Simulation summary

According to r2SCAN+U+rVV10, cubic double perovskite AgBr6CrCs2 has a ΔEf of -1.35 eV/atom. According to derived from HSE06, and from the study of self-trapping (r2SCAN, with the carrier's self-interaction removed), with any spin-orbit correction, monoclinic InNbO4 (P2/c, #13) has a calculated Eg (incl. any SOC shift) − small electron polaron level depth of 4.03 eV. According to DFT-r2SCAN, hexagonal CoIn3Tm8 (P63mc, #186) (remark: 4f moments left out) has a volume scaling exponent of the magnetic moment of 9.96 and a bulk modulus (K) of 59.2 GPa. According to r2SCAN+rVV10, cubic AlP (110) with a cubic Co2FeSi (110) overlayer (remark: this method failed a lab check: work of separation) has an interfacial work of separation of 2.29 J m-2. According to PET-OMat-S (machine-learned potential), hexagonal PbPt2Y (P63/mmc, #194) has an atomic volume of 21.5 Å^3/atom. According to r2SCAN+rVV10, tetragonal MgTa2O6 (101) with a cubic LuMg (111) overlayer has a shortest nearest-neighbor distance across the interface of 2.01 Å and an interface dipole (ID) of -0.72 eV. According to DFT-r2SCAN, Ni2ZrSnO6 (R3) (spins ferromagnetic) has an a of 5.224 Å, a lattice parameter c of 14.19 Å, a ρ_calc of 6.289 g/cm3 and an avg. NN distance rNN of 2.039 Å. At the r2SCAN+U shifted to the HSE06 gap level, monoclinic ilvaite CaFe3HO9Si2 shows a calculated offset of the absorption onset above the band gap of 0.00 eV, an optical absorption edge at 10 μm⁻¹ (direct transitions only) of 1.67 eV and an ideal solar cell efficiency η (thickness L = 0.5 μm, direct absorption) of 22.3 %. At the DFT-r2SCAN level, rhombohedral Mg3Pd2Zn7 (R-3m, #166) shows a Drude plasma frequency of 5.64 eV, a root mean square (RMS) electron velocity on the Fermi surface of 7.70 ×10⁵ m/s, a ρλ of 13.1 ×10⁻¹⁶ Ω m², a smallest principal plasma frequency of 5.40 eV, a max. plasma freq. of 6.09 eV and a resistivity scaling figure of merit ρλ for the best axis of 12.4 ×10⁻¹⁶ Ω m². According to r2SCAN+rVV10 with HSE06 band edges, cubic La2Zr2O7 (110) covered by orthorhombic CaPtO3 (110) has a VBM of CaPtO3 relative to La2Zr2O7 of 1.22 eV and a CBM of CaPtO3 relative to La2Zr2O7 of -1.22 eV. At the DFT-HSE06 level, tetragonal CrMoO6Sn (P42nm, #102) shows a calculated bandgap of 1.86 eV. At the DFT-r2SCAN level, tetragonal AgBaGe2Si (I4mm, #107) shows a ΔEf of -0.30 eV/atom. According to r2SCAN + spin-orbit coupling, electron carriers in triclinic Bi4O7 (P-1, #2) has a Seebeck coefficient (1e+18 cm⁻³ doping, 600 K) of -622 μV K⁻¹, a Seebeck coefficient (1e+19 cm⁻³ doping, 600 K) of -424 μV K⁻¹, a Seebeck coefficient (1e+20 cm⁻³ doping, 600 K) of -230 μV K⁻¹ and a Seebeck coefficient (1e+21 cm⁻³ doping, 600 K) of -67 μV K⁻¹. At the r2SCAN+U level, ZnFeGaO4 (Imma) (temperature: 300) shows a four-phonon contribution to the total scattering rate of heat-carrying phonons at 300 K (BTE, r2SCAN+U) of 4.4 % and a thermal-conductivity-weighted median phonon mean free path Λ50 at 300 K (Boltzmann transport, r2SCAN with Hubbard U) of 163.2 nm. At the r2SCAN+U+rVV10 level, orthorhombic Cl7Tl3V2 (Cmmm, #65) shows a separation of the two highest valence bands in the VBM spin channel of 0.00 eV. According to PET-OMAD-S (machine-learned potential), fcc Cu (+2% uniaxial deformation along [001]) has an atomic volume of 11.4 Å^3/atom. Experiment gives unstrained Cu (Fm-3m) a volume of 11.81 Å³/atom (diffraction). According to r2SCAN+rVV10, R-3m RbLaO2(0001) on I4/mmm Ca4P2O(001), fit 2 has an interfacial work of separation of 0.173 J m-2, a shortest nearest-neighbor distance across the interface of 3.50 Å and an interface dipole (ID) of -0.517 eV. According to DFT-r2SCAN, Ba2Ni2In3 (C2/m) has a ΔEf of -0.30 eV/atom. According to DFT-r2SCAN, tetragonal BaIn2PdSi (I4mm, #107) has an average Bader volume of Ba of 26.1 Å3, an average Bader volume of Pd of 24.5 Å3, an average Bader volume of In of 23.4 Å3 and an average Bader volume of Si of 24.7 Å3. At the r2SCAN+rVV10 level, Pnma GdGaO3(100) on R-3c NdAlO3(10-14) shows an interfacial work of separation of 3.42 J m-2, a shortest nearest-neighbor distance across the interface of 1.88 Å and an interface dipole (ID) of -0.395 eV. At the DFT-r2SCAN level, monoclinic P2Pd (C2/c, #15) shows a maximum phonon wavenumber of 490 cm^-1, a first moment of the normalized phonon density of states of 281 cm^-1, a Debye temperature from the mean phonon frequency of 540 K, a largest phonon DOS gap of 39 cm^-1, an energy of zero-point lattice vibrations of 52.3 meV atom⁻¹ and a specific heat cv at 298 K of 0.374 kJ/(kg K). According to DFT-HSE06, a neutral Ag interstitial in PtNiAgAl3 (P3m1) (24-atom cell, from the pure elements) (remark: doubtful: it includes the strain energy of another functional's geometry) has an energy of formation of 1.87 eV. According to DFT-r2SCAN, tetragonal As5Sc4Ti (I4/m, #87) has a ΔEf of -1.46 eV/atom. At the DFT-r2SCAN level, orthorhombic Fe4Ge2Hf3Si2 (Immm, #71) shows an atomic volume of 14.8 Å^3/atom.